Computed values

| Crystal | Space group | System | Functional | Remark | Magnetization M [μ_B/atom] | observed |
|---|---|---|---|---|---|---|
| ScRh$_{2}$Pb | Fm$\bar{3}$m | - | r2SCAN | - | 0.2 | - |
| Cs$_{2}$FeSnBr$_{6}$ | Immm | - | r²SCAN+U+rVV10 | - | 0.0 | - |
| Eu$_{2}$SiS$_{4}$ | P2$_{1}$/m | - | r2SCAN | - | 2.0 | - |
| MnCoZn$_{4}$ | P4/mmm | uniaxial strain ∥ [100]: -3% | vdW-DF2 | - | 0.4 | - |
| BaZn$_{2}$F$_{6}$ | P$\bar{3}$1m | - | r2SCAN | - | 0.0 | - |
| Sr3NiO4 | Pm-3m | on the lattice of Sr3PbO4 | PBEsol | - | 0.2 | - |
| spinel HgCr$_{2}$S$_{4}$ | - | - | revPBE+D3 | D3 may have made this false | 0.9 | saturation moment per atom 0.8571 μB (2 K, SQUID magnetometry) |
| YCoSn | C2/m | - | r2SCAN | - | 0.0 | - |
| TiReCo$_{4}$ | F$\bar{4}$3m | same cell size and shape as TiMnCo$_{4}$ | r2SCAN | - | 1.2 | - |
| MnSbO$_{2}$I | P2$_{1}$/m | same cell size and shape as CdSbO$_{2}$I | PBEsol+SOC | - | 1.0 | - |
| RuAlCl$_{6}$ | R$\bar{3}$m | uniaxial strain ∥ [0001]: -1% | r²SCAN+rVV10 | not the ground state | 0.0 | - |
| SrMn$_{2}$Bi$_{2}$ | P$\bar{3}$m1 | - | WC | not the ground state | 1.9 | - |
| CaCu$_{3}$Ge$_{4}$O$_{12}$ | Im$\bar{3}$ | - | r²SCAN+rVV10 | - | 0.1 | - |
| La$_{3}$Ni$_{2}$Cu$_{3}$ | Cmcm | - | r2SCAN | - | 0.0 | - |
| B$_{6}$O$_{3}$N$_{4}$ | Fdd2 | - | r2SCAN | - | 0.0 | - |
| PbAlPuO$_{6}$ | P$\bar{3}$1c | - | r2SCAN | - | 0.0 | - |